crystal	space group	system	theory	remark	result	measured
WN (10-10) (P-6m2) on top of MoB (001) (I4<sub>1</sub>/amd)	-	-	r²SCAN+rVV10	-	work of separation 1.68 J/m²; shortest distance across 1.53 Å; contact potential 0.363 eV	-
RuP<sub>3</sub>O<sub>9</sub>	C2/c	-	r2SCAN	-	nearest neighbours (P–O) 1.49 Å; nearest neighbours (Ru–O) 2.01 Å	-
SrCoP<sub>2</sub>O<sub>8</sub>	P-1	-	r²SCAN+U	-	shear modulus 22.7 GPa; Young's modulus 56.9 GPa; Poisson ratio 0.26; density 3.52 g/cm³; hydrostatic bulk modulus 32.4 GPa; universal anisotropy index 2.7	-
K<sub>2</sub>TlMnCl<sub>8</sub> (potassium thallium manganese chloride)	P-1	-	r²SCAN+U+rVV10	-	sizes of spin moments (with spin-orbit coupling, Mn) 3.75 μB; net spin moment (with spin-orbit coupling) 4.00 μB per formula unit	-
amorphous Ge<sub>32.5</sub>As<sub>10</sub>Se<sub>57.5</sub> (at.%)	-	-	r²SCAN+rVV10	a learned potential made the glass	electronic dielectric constant 7.67; static dielectric constant 12.3	-
HfPtRuSb2Ti	Cc	uniaxial strain ∥ [010]: +2.4%	PBEsol	doubtful	mean electronic relative permittivity 18.64; long-wavelength refractive index (mean over directions) 4.318	-
PtRuZrHfSb<sub>2</sub>	Pmm2	-	Meep, on r²SCAN with the gap of HSE06	-	wire-grid extinction ratio at 365 nm 51.7 dB; wire-grid transmittance at 365 nm 56 %	-
VSnSbO<sub>6</sub>	P-31c	-	r²SCAN+U	-	electrons per atom (filled shells, Sn 5s) 0.7; band centre from the valence band top (filled shells, Sn 5s) -8.33 eV; electrons per atom (filled shells, Sn 5p) 0.9; band centre from the valence band top (filled shells, Sn 5p) -5.86 eV; electrons per atom (filled shells, V 3d) 3.1; band centre from the valence band top (filled shells, V 3d) -2.19 eV	-
PbFCl-type NdSF	-	(001) surface, 6.8 Å thin film	r2SCAN	-	net magnetic moment 1.00 μB/atom	-
PuOSe	P4/nmm	-	r2SCAN	-	mean Bader basin volume (Pu) 16.9 Å³; mean Bader basin volume (O) 10.8 Å³; mean Bader basin volume (Se) 25.1 Å³	-
NaPbCrCl6	P-31c	-	r²SCAN+U+rVV10	-	sizes of spin moments (with spin-orbit coupling, Cr) 2.74 μB; net spin moment (with spin-orbit coupling) 3.00 μB per formula unit	-
InAl<sub>3</sub>As<sub>4</sub> (indium aluminum arsenide)	P-43m	-	r2SCAN	-	static dielectric constant 11.2	-
Bi<sub>2</sub>O<sub>2</sub>Te	I4/mmm	V<sub>Te</sub>	DD-RSH-CAM	further charges may be stable	transition level above valence band (+2/+1) 0.20 eV; transition level below conduction band (+2/+1) 0.00 eV; transition level above valence band (+1/0) 0.20 eV; transition level below conduction band (+1/0) 0.00 eV	-
CaGa2Se2Te2	Cccm	-	r2SCAN	-	computed band gap 1.28 eV	-
PdSc<sub>6</sub>P<sub>2</sub>S<sub>3</sub>	C2/m	-	r2SCAN	-	permittivity at 633 nm (ε1) 1.1; permittivity at 633 nm (ε2) 6.8	-
intermetallic VFeIrZn	F-43m	-	r2SCAN	-	states at Fermi level with spin-orbit coupling 0.73 per eV per atom; cohesive energy with spin-orbit coupling 4.54 eV/atom	-
K2S2O6	P321	-	r2SCAN	-	gap slope with pressure 135 meV/GPa; computed gap slope with log volume -2.05 eV; computed least direct gap slope with log volume -2.05 eV; hydrostatic bulk modulus 15.3 GPa	-
BaIr<sub>2</sub>GaAs (barium iridium gallium arsenide)	I4mm	-	r2SCAN	-	plasma energy 3.0 eV; root mean square Fermi speed 0.60 ×10⁶ m/s; coupling weighted logarithmic mean phonon energy 12 meV; coupling weighted root mean square phonon energy 16 meV; lambda times mean square phonon energy 45 meV²; phonon energy below which half of lambda lies 11 meV	-
intermetallic TiZn<sub>2</sub>	P-3m1	-	optB86b-vdW	-	volume 14.8 Å³/atom	TiZn2 (P63/mmc): volume = 15.19 Å³/atom (diffraction)
PdH<sub>2</sub>S<sub>4</sub>O<sub>14</sub>	P2<sub>1</sub>/c	-	r²SCAN+rVV10	-	energy above hull 0.0 meV/atom; cohesive energy 4.10 eV/atom; density 3.03 g/cm³	-
CoRb<sub>4</sub>Si<sub>2</sub>O<sub>7</sub>	P-1	-	r²SCAN+U shifted to the HSE06 gap	-	refractive index at long wavelengths 1.59; electronic permittivity 2.54; refractive index at 589 nm 1.61; birefringence at long wavelengths 0.043; birefringence at 589 nm 0.048; Abbe number 47	-
BOS	P1	electrons	r²SCAN with spin–orbit coupling	-	Seebeck coefficient at 600 K (doping 1e+18 per cm³) -734 μV/K; Seebeck coefficient at 600 K (doping 1e+19 per cm³) -536 μV/K; Seebeck coefficient at 600 K (doping 1e+20 per cm³) -337 μV/K; Seebeck coefficient at 600 K (doping 1e+21 per cm³) -134 μV/K	-
intermetallic FePd<sub>6</sub>Ga	P4/mmm	-	r2SCAN	-	elastic constant (C11) 220 GPa; elastic constant (C12) 158 GPa; elastic constant (C13) 163 GPa; elastic constant (C33) 216 GPa; elastic constant (C44) 79.1 GPa; elastic constant (C66) 76.7 GPa	-
Cs<sub>3</sub>RhF<sub>6</sub> (cesium rhodium fluoride)	R-3	-	PET-MAD-S 1.6 (machine-learned potential)	-	lowest optical phonon at the zone centre (negative if imaginary) 51.22 cm⁻¹	-
MgFe<sub>6</sub>Ge<sub>4</sub> (magnesium iron germanide)	-	(0001)-oriented slab, roughly 13 angstroms thick, using the ordered phase's crystallographic axes, outermost germanium atoms replaced by tin	r2SCAN	-	density of states within about 0.2 eV of the Fermi level 0.448 states/eV per atom; spin polarisation near the Fermi level 3.30 %; largest spin moment on one atom 2.558 μB	-
YRhIr2B2	Cmmm	-	r2SCAN	-	nearest neighbours (Ir–B) 2.21 Å; nearest neighbours (Rh–B) 2.21 Å; nearest neighbours (Y–B) 3.12 Å	-
intermetallic V<sub>2</sub>AuGa	P4/mmm	-	r2SCAN	-	states at Fermi level with spin-orbit coupling 0.35 per eV per atom	-
Al<sub>2</sub>GeS<sub>4</sub>	Cccm	-	r2SCAN	-	energy above hull 128 meV/atom; cohesive energy 4.12 eV/atom; density 2.89 g/cm³	-
Na<sub>6</sub>CdGe<sub>2</sub> (sodium cadmium germanide)	C2/m	-	r2SCAN	-	colour CIELAB (L*) 75; colour CIELAB (a*) 2; colour CIELAB (b*) 0.00; colour CIELAB (C*) 2	-
Y<sub>2</sub>Ni<sub>4</sub>AgGe<sub>3</sub> (yttrium nickel silver germanide)	P-4m2	-	r2SCAN	-	mean Bader charge (Y) 1.78 e; mean Bader charge (Ni) -0.46 e; mean Bader charge (Ag) -0.40 e; mean Bader charge (Ge) -0.44 e	-
BiNi<sub>2</sub>Te<sub>2</sub> (bismuth nickel telluride)	P6<sub>3</sub>/mmc	-	r²SCAN+rVV10	-	electrons per atom (filled shells, Bi 6s) 1.8; band centre from the Fermi level (filled shells, Bi 6s) -11.41 eV; electrons per atom (filled shells, Bi 6p) 3.2; band centre from the Fermi level (filled shells, Bi 6p) -3.97 eV; electrons per atom (filled shells, Ni 3d) 8.9; band centre from the Fermi level (filled shells, Ni 3d) -2.05 eV	-
CrTiWO<sub>6</sub> (chromium titanium tungsten oxide)	P4<sub>2</sub>nm	at T = 300 K	r²SCAN+U	-	frequency below which heat is carried (50%) 66 cm-1; frequency below which heat is carried (90%) 213 cm-1	-